[HSEsol] Zr6RuIn2 [#189]: theoretical band gap = 0.00 eV
[r²SCAN+rVV10] C5H10ErNO8 [#4]: formation energy = -1.10 eV per atom
[DFT-HSE06] Ba4Nb2TcO12 [#160]: sizes of the largest moments within atomic spheres (Tc) = 0.45 μB
[r²SCAN, harmonic] Sr2HfO4 [P42/ncm]: top of the phonon spectrum by r2SCAN = 822 cm⁻¹, lowest phonon among the waves that double the cell (negative if imaginary) by r2SCAN = 35 cm⁻¹, ratio of the lowest phonon gap's upper edge to its lower (1 if there is no gap) by r2SCAN = 1.11, harmonic heat capacity per volume at 298 K by r2SCAN = 2.285 MJ/(m³·K)
[r²SCAN with HSE06 band edges] PdSO4 (palladium(II) sulfate) [#15], C replacing O (C_O), site 8f at 0.17 0.06 0.79 (remark: further charges may be stable): zero phonon line (electron capture at charge +1) = 2.23 eV, relaxation energy (electron capture at charge +1) = 0.54 eV, mean phonon energy (electron capture at charge +1) = 74 meV, lower bound on the Huang Rhys factor (electron capture at charge +1) = 7.2, classical barrier to nonradiative capture (electron capture at charge +1) = 1.33 eV, emission peak if radiative (electron capture at charge +1) = 1.69 eV
[DFT-r2SCAN] β-tripotassium hexafluoroaluminate: energy above hull = 0.0 meV/atom, cohesive energy = 4.58 eV/atom, density = 2.84 g/cm³
[DFT-r2SCAN] PtAuNiGa [#123], 2 + 2 superlattice (remark: doubtful: it includes the strain energy of another functional's geometry): formation energy = -0.24 eV per atom
[r²SCAN+U] V4O9 [#12]: bulk over shear modulus = 1.52, longitudinal sound speed = 5.62 km/s, transverse sound speed = 3.33 km/s, mean sound speed = 3.69 km/s, Debye temperature = 461 K, minimum lattice thermal conductivity = 1.2 W/(m K)
[r²SCAN+SOC] CaNi2Pd [#166]: spin magnetisation = 0.19 T
[DFT-r2SCAN] Hf2V2Ru [I4/mmm]: states at Fermi level with spin-orbit coupling = 0.56 per eV per atom, cohesive energy with spin-orbit coupling = 5.83 eV/atom
[DFT-r2SCAN] HfZr2Cu3Al3 [#38]: mean Bader charge (Hf) = 1.45 e, mean Bader charge (Zr) = 1.45 e, mean Bader charge (Cu) = -2.29 e, mean Bader charge (Al) = 0.84 e
[DFT-PBEsol] AlTi4N3 [#194]: volume = 11.1 Å³ per atom [measured: volume 11.33 Å³/atom (diffraction)]